First-principles data

formula	symmetry	case	functional	result	measured
zinc-blende CdS	F-43m	-0.5% biaxial strain in the (110) plane	PET-OMat-S (machine-learned potential)	mean lattice thermal conductivity at 300 K 17.63 W/(m K); mean lattice thermal conductivity at 300 K with a single isotope of each element 18.57 W/(m K)	unstrained CdS (hexagonal, P63mc): thermal conductivity 15.9 W/(m K) (single crystal, 298 K)
ordered Hf₀.₅Zr₀.₅S₂	P3̄m1, trigonal	1/1 superlattice	PET-OMat-S+D3(BJ) (machine-learned potential)	mean lattice thermal conductivity at 300 K 9.292 W/(m K); lattice thermal conductivity across the c axis at 300 K 13.21 W/(m K); lattice thermal conductivity along the c axis at 300 K 1.452 W/(m K); mean lattice thermal conductivity at 300 K with a single isotope of each element 9.425 W/(m K)	-
half-Heusler ScAuSn	F-43m	-	DFT-r2SCAN	mean lattice thermal conductivity at 300 K 10.67 W/(m K); mean lattice thermal conductivity at 300 K with a single isotope of each element 10.77 W/(m K)	thermal conductivity 11 W/(m K) (polycrystal, 295 K, less the electrons' part, flash diffusivity with Dulong-Petit heat capacity)